| compound | space group | system | theory | remark | magnetic moment [μB/atom] | experimental value |
|---|---|---|---|---|---|---|
| Mn2Ir5SnB2 | P4/mbm | - | r2SCAN | - | 0.00 | - |
| CaLa2Y | R-3m | - | r2SCAN | - | 0.00 | - |
| CuPd2F6 | P-1 | - | r2SCAN | - | 0.00 | - |
| CeMnCl6 | P42nm | - | r²SCAN+U | - | 0.62 | - |
| AgZn2InSe4 | Pmn21 | - | r²SCAN+rVV10 | - | 0.00 | - |
| AuSn2SiAs3 | P1 | - | r²SCAN+rVV10 | - | 0.00 | - |
| SmScRu2Si2 | Pmn21 | - | r2SCAN | 4f moments left out | 0.00 | - |
| AgZnF5 | P-1 | - | r2SCAN | - | 0.00 | - |
| calcium ferrite-type strontium indium oxide | - | - | HSE06 | - | 0.00 | - |
| ZrCoC | P-62m | - | r2SCAN | - | 0.00 | - |
| Bi3Te2Se | P-3m1 | - | r2SCAN | - | 0.00 | - |
| La2NiSnS6 | P-3m1 | - | r²SCAN+rVV10 | - | 0.00 | - |
| MgSb2Te4 | P-3m1 | - | r²SCAN+rVV10 | - | 0.00 | - |
| Ca3As2P | P-62m | - | r2SCAN | - | 0.00 | - |
| VPt3Se6Te2 | P3m1 | +2% uniaxial strain along [11-20], other dimensions held | LDA | - | 0.13 | - |
| FeSi-type manganese silicide | - | - | vdW-DF3-opt2 | - | 0.47 | saturation moment per atom 0.2 μB (cubic B20, single crystal, SQUID magnetometry) |